The measured first electron affinity of thallium is 31 kJ/mol. The first electron affinity of lead is 34 kJ/mol.